Calculated properties

1. PtSi3P2 in No. 1, Ga substituting for Si (site 3 of 6), 1-in-24 replacement: hybrid DFT (HSE06) calculated largest energy gap near the Fermi level 0.835 eV, calculated energy separation between the highest filled and lowest empty states 0.000 eV
2. MnC4N6 (manganese dicyanamide) in No. 136, P substituting for N (next to 1 C), 1-in-24 replacement: DFT (r2SCAN) (remark: not the ground state) calculated largest energy gap near the Fermi level 2.457 eV, calculated energy separation between the highest filled and lowest empty states 2.457 eV
3. GaMnCuS3 in No. 1, neutral antisite Cu on the S sublattice (next to 2 Cu, 1 Ga and 1 Mn), supercell of 36 atoms: DD-RSH-CAM (remark: doubtful) calculated largest energy gap near the Fermi level 1.442 eV
4. FeCu2SiS4 in No. 31, B substituting for Si, 1-in-4 replacement: hybrid DFT (HSE06) (remark: doubtful) calculated largest energy gap near the Fermi level 0.927 eV
5. Ga2Sc2GeO8 in No. 12, neutral missing Sc atom, supercell of 26 atoms: M08-HX (remark: doubtful: the moment doesn't fit the electron count, so bands are partly filled on this k-mesh) calculated largest energy gap near the Fermi level 2.238 eV, calculated energy separation between the highest filled and lowest empty states 0.000 eV, total magnetic moment per cell 2 μB, largest on-site spin moment 0.728 μB
6. Cu2Sr2SSeF2 in No. 99, Mn substituting for Cu, 1-in-8 replacement: DFT (r2SCAN) calculated largest energy gap near the Fermi level 1.415 eV, calculated energy separation between the highest filled and lowest empty states 0.000 eV
7. Na2MnZrSe4 in P2/m, neutral Zr interstitial, 32-atom cell: HISS (remark: not the ground state; doubtful: differences from other cells or methods may come from unequal k-meshes, smearings or other settings) calculated largest energy gap near the Fermi level 0.595 eV, calculated energy separation between the highest filled and lowest empty states 0.595 eV, total magnetic moment per cell 18 μB, largest on-site spin moment 4.653 μB
8. gamma-indium monoselenide in No. 160, Ir substituting for In (site 2 of 2), 1-in-14 replacement: hybrid DFT (HSE06) calculated largest energy gap near the Fermi level 1.073 eV, calculated energy separation between the highest filled and lowest empty states 1.073 eV, total magnetic moment per cell 2 μB, largest on-site spin moment 1.006 μB; vs expt.: undoped InSe (layered bulk crystal, polytype not specified, R3m): band gap = 1.35 eV (optical transmission)